DFT results

orthorhombic YOF in Pnma, nickel atom occupying an yttrium lattice site by r2SCAN with HSE06 band edges → zero-phonon line energy E_ZPL for capture of an electron by the defect with charge 0 4.16 eV, lattice reorganization energy λ (e⁻ capture, initial q = 0) 1.40 eV, mean phonon energy of the q → q − 1 electron-capture transition with q = 0 72 meV, lower bound on the Huang–Rhys factor S for electron capture in charge state 0 19.4, classical NMP barrier (e⁻ capture, initial charge state 0) 1.35 eV, vertical emission energy for radiative electron capture by the 0 state 2.75 eV
Yb3Ga4Ge6 in C2/m by r2SCAN meta-GGA → cell volume per atom 20.7 Å³ per atom [expt.: volume 21.07 Å³/atom (diffraction)]
cubic ZrMg6O8 in Fm-3m, p-type transport by HSE06 + SOC → largest ratio of power factor to scattering time at 300 K 36 ×10¹⁰ W/(m K² s), largest ratio of power factor to scattering time at 600 K 49 ×10¹⁰ W/(m K² s), largest ratio of power factor to scattering time at 900 K 51 ×10¹⁰ W/(m K² s)
NaCaPS4 in P21/m by HSE06 hybrid DFT → calculated bandgap energy 3.53 eV
triclinic NbSe2ICl in P-1 by r2SCAN+rVV10 → density of states effective mass of holes 5.4 m0, valence band effective density of states N_v at 300 K 3.2e+20 cm^-3, energy offset between the first and second valence bands 0.51 eV
orthorhombic Fe4OF7 in Imm2, ruthenium atom occupying an iron lattice site (site 1 of 3), 1 of 12 replaced by GGA-PBEsol (remark: doubtful: the moment doesn't fit the electron count, so bands are partly filled on this k-mesh) → net spin magnetic moment per cell 3.106 μ_B, largest on-site spin moment 3.583 μ_B
C6H8N2O2Se in P21/c by HISS (remark: doubtful: the k-points may have missed a band edge, or a crossing of bands) → CBM effective mass 2.07 m0
La5Lu3Sb8 in R-3m by GGA-PBEsol → calculated bandgap energy 0.00 eV
beta-K2Te2 in P63/mmc, holes by r2SCAN + SOC (remark: The undoped crystal's own electrons and holes change the coefficient by 10 μV/K or more up to 10¹⁹ per cm³ at 900 K, and the second set's often at heavier doping and lower temperature too. Those values hang on the gap, and on giving electrons and holes the same relaxation time. r2SCAN usually makes a gap too narrow. HSE06 gives these bands a gap of 1.19 eV) → Seebeck coefficient S at T = 300 K and doping concentration 1e+18 cm⁻³ 434 uV/K, Seebeck coefficient S at T = 300 K and doping concentration 1e+19 cm⁻³ 243 uV/K, Seebeck coefficient S at T = 300 K and doping concentration 1e+20 cm⁻³ 91 uV/K
tetragonal Hg3Cs4Cl10 in I4/mmm by r2SCAN+rVV10 → average Bader charge of Cs 0.88 e, average Bader charge of Hg 0.95 e, average Bader charge of Cl -0.64 e
RuRh4 in R-3m, dilute Cu solute by r2SCAN meta-GGA → solution energy of Cu relative to its pure element 0.23 eV, enthalpy of solution of Cu at saturation 0.23 eV, ΔV per Cu atom -1.5 Å³, heat of solution at saturation minus that from the element 0.00 eV
CoRuF6 in R-3, (01-12) surface, ending in half a plane of F over 2 F, CoRu, 2 F, 2 F and 2 F by r2SCAN+U → outward relaxation of surface F atoms relative to the slab center 0.02 Å